Computed values

KLuZrSe₄ (P2/m)
functional: r2SCAN meta-GGA
mass per unit volume: 4.81 g/cm^3
energy above the lowest-energy combination of other phases: -9 meV per atom
E_coh: 4.82 eV/atom

antiperovskite CdCNi₃
functional: GGA-PBEsol
bulk elastic modulus: 211 GPa

PdCuH₂ (P4/mmm)
functional: r2SCAN meta-GGA
formation enthalpy: 0.04 eV/atom

CsKTa2S6 (P1)
functional: r2SCAN meta-GGA
formation enthalpy: -1.34 eV/atom

V₂O₅ (Pnma)
functional: r²SCAN+rVV10
mass per unit volume: 3.49 g/cm^3
energy above the lowest-energy combination of other phases: 20 meV per atom
E_coh: 5.93 eV/atom
measured: V2O5 (Pmmn): density 3.352 g/cm³ (295.8 K); V2O5 (orthorhombic, Pmmn): cohesive energy 3802 kJ/mol, or 5.629 eV per atom (atomization energy at 0 K)

K₂BaOTe (Cmcm)
functional: r2SCAN meta-GGA
mass per unit volume: 3.85 g/cm^3
energy above the lowest-energy combination of other phases: 65 meV per atom
E_coh: 3.54 eV/atom

BiInTe₃ (R3m)
functional: r²SCAN+rVV10
V/N: 33.2 Å³/atom

Li₅Nb₅W₃O₂₄ (R3)
functional: r2SCAN meta-GGA
mass per unit volume: 5.66 g/cm^3
energy above the lowest-energy combination of other phases: 11 meV per atom
E_coh: 6.21 eV/atom

Fe₃S₄ (C2/m)
functional: r²SCAN+rVV10
largest local moment: 3.37 μB
net magnetization: 0.01 T
magnitude of the spin polarization at the Fermi level: 31 %
measured: Fe3S4 (Fd-3m): ordered moment 3 μB (for Fe, 10 K, neutron powder diffraction), saturation moment per atom 0.4843 μB (powder, 10 K, magnetometry)

hexagonal InGaO3 (P63/mmc), +1.6% uniaxial strain along [0001], other dimensions held
functional: HSE06@PBE
calculated electronic band gap: 3.01 eV
measured: unstrained InGaO3 (β-Ga2O3 type, C2/m): band gap 3.3 eV (approximate)

RbHTeO₃ (Pc)
functional: r2SCAN meta-GGA
net spin moment: 0.00 Bohr magnetons per atom

CrAsO₄ (Cmmm)
functional: PET-OMat, quasi-harmonic to first order (on a structure that the potential relaxed and DFT didn't)
average linear thermal expansion coefficient at 300 K (machine-learning potential): 6.6 ppm/°C
mean α_L (ML potential, 300–1000 K): 8.5 ppm/°C
Grüneisen parameter γ at 300 K (MLIP): 1.24
linear thermal expansion coefficient along the a axis at 300 K from a machine-learning potential: 11.8 ppm/°C
linear thermal expansion coefficient along the b axis at 300 K from a machine-learned potential: 3.7 ppm/°C
α_c (300 K, MLIP): 4.3 ppm/°C

LaNi₂As₂ (P4/nmm), (100) slab, 6.4 Å thick layer
functional: GGA-PBE
surface energy γ: 0.96 J/m²

KCrSe₂ (R3̄m)
functional: r2SCAN meta-GGA
mass per unit volume: 4.40 g/cm^3
energy above the lowest-energy combination of other phases: -57 meV per atom
E_coh: 3.48 eV/atom

perovskite KTaO₃, under uniaxial strain of -1.5% in the [001] direction
functional: HSE06@PBE
calculated electronic band gap: 3.92 eV
measured: unstrained KTaO3 (perovskite, cubic, Pm-3m): band gap 3.62 eV (286 K, second of two analyses, Faraday effect)

BaSrCd₄ (Imm2)
functional: r2SCAN meta-GGA
net spin moment: 0.00 Bohr magnetons per atom